DFT results

| compound | symmetry | case | functional | remark | result | lab value |
|---|---|---|---|---|---|---|
| CeCr₄Al₈ | I4/mmm | - | r2SCAN | - | D(E_F) 0.35 per eV per atom | - |
| BaHg₂ZnF₈ | P2/m | - | r2SCAN | - | energy above the hull (EAH) 78 meV per atom; atomization energy per atom 3.39 eV/atom; D_calc 6.78 g/cm^3; ΔE_f with SOC -2.424 eV/atom | - |
| ε-In₂S₃ | - | P_S defect, growth conditions giving the lowest defect formation energy | r²SCAN with HSE06 band edges | further charges may be stable | charge-state +3 formation energy (E_F at the VB maximum) -1.98 eV; charge-state +1 formation energy (E_F at the VB maximum) -0.02 eV; charge-state -1 formation energy (E_F at the VB maximum) 2.52 eV | - |
| Ag(111) on MgWO4(010) (wolframite structure) | - | - | r²SCAN+rVV10 | this method failed a lab check: a work of adhesion's change between two substrates | reversible work per unit area to separate the interface into two free surfaces 0.550 J/m²; adhesion work (no more than twice the surface energy of the metal) 0.553 J/m²; Young contact angle θ_Y 124 degrees | - |
| Cs2ThCl6 | P-3m1 | - | r²SCAN+rVV10 | - | ΔE(VB1–VB2) 0.00 eV | - |
| Na₂NpO₄ | Pbam | - | r2SCAN | - | theoretical energy gap 1.52 eV | - |
| Cs2CaI4 | I4/mmm | - | an estimate of Ce³⁺'s light (PBEsol ΔSCF and a learned potential's force constants) | - | estimated spectral width of each of the two luminescence bands of trivalent cerium at room temperature 166 meV | - |
| Y8SnBi3Te4 | R-3m | - | r²SCAN+rVV10 | - | mean Bader charge on yttrium atoms 1.68 e; mean Bader charge on tin atoms -2.06 e; mean Bader charge on bismuth atoms -1.78 e; mean Bader charge on tellurium atoms -1.52 e | - |
| CsRb₃Cd₂Ge₂ | Pm | - | r²SCAN shifted to the HSE06 gap | - | refractive index n for 589 nm light polarised at 21° to the c axis 2.78; principal refractive index at 589 nm (38° from a) 3.72; b-axis refractive index at 589 nm 4.27 | - |
| Mg₄ZnO₅ | C2/m | Znᵢ defect | r²SCAN with HSE06 band edges | further charges may be stable | photoluminescence linewidth at room temperature for recombination of a valence-band hole with the defect in charge state +1 0.74 eV | - |
| La₂Ni₂Ga₃Sn | Cmmm | - | r2SCAN | - | R(450 nm) 43 %; R(550 nm) 47 %; R(633 nm) 48 %; R(650 nm) 50 % | - |
| CeCuH₄ | Ama2 | - | r2SCAN | - | first-neighbor distance r(Cu–H) 1.62 Å; first-neighbor distance r(Ce–H) 2.40 Å | - |
| Cu₂Mo₂Te₅ | P3 | - | r²SCAN+rVV10 | - | volume 23.7 Å^3/atom | - |
| CrP₅O₁₅ | P2₁/m | - | r²SCAN+U+rVV10 | - | in-plane m_e* 12 m₀; electron effective mass for density of states calculations 6.8 m₀; effective conduction band density of states (300 K) 4.5e+20 cm⁻³; spacing of the two lowest conduction bands in the spin channel of the CBM 0.18 eV; energy separation to the opposite-spin conduction band minimum 0.00 eV; effective mass of a hole (m*_h) 8.4 m₀ | - |
| GdHIF | R-3m | - | r²SCAN+rVV10 shifted to the HSE06 gap | - | direct absorption edge (α = 1 μm⁻¹) 4.49 eV; theoretical energy difference ΔE (absorption onset minus band gap) 0.12 eV; direct absorption edge (α = 10 μm⁻¹) 5.03 eV; linear absorption coefficient (direct transitions, 589 nm) 0.00 per μm; ideal solar cell efficiency for a 0.5 μm thick absorber with direct absorption only 0.0 % | - |
| C6H16F2N4O2 | P1 | - | r²SCAN+rVV10 | - | dE_g/dP -87.0 meV/GPa; theoretical band gap volume deformation potential 1.88 eV; theoretical volume deformation potential of the minimum direct band gap 1.91 eV; modulus of hydrostatic compression 21.6 GPa | - |
| β-V₂O₅ | P2₁/m | +2% isotropic strain within the (001) plane | PET-OMAD-S+D3(BJ) (machine-learned potential) | - | volume 11.2 Å^3/atom | unstrained V2O5 (Pmmn): volume = 12.91 Å³/atom (diffraction) |
| C₂H₆KNO₄S₂ | P2₁/c | - | r²SCAN+rVV10 | - | energy above the hull (EAH) 211 meV per atom; atomization energy per atom 4.03 eV/atom; D_calc 1.98 g/cm^3 | - |
| BiScIrO₆ | P-31c | - | r2SCAN | - | max. atomic-sphere spin moment m_s 1.03 μB | - |
| Cs₂PbCl₂At₂ | I4/mmm | ε_[110] = +2%, uniaxial | r2SCAN | - | theoretical energy gap 2.62 eV | - |
| VO | Pbcm | (013) surface | r2SCAN | - | surface energy per unit area 2.01 J/m² | - |
| CaAuZn₂Sn | I4mm | - | HSE06 | doubtful: it includes the strain energy of another functional's geometry | formation energy -0.41 eV/atom | - |
| LiClO₄·3H₂O | P6₃mc | - | r²SCAN+rVV10 | - | ΔE(VB1–VB2) 0.00 eV | - |
| C₈H₁₂CuN₆O₆ | P-1 | - | r²SCAN+rVV10 | - | effective mass m_n* for electrons 8° away from the a axis 15 m₀; m_e* at 18° from [01−1] 42 m₀ | - |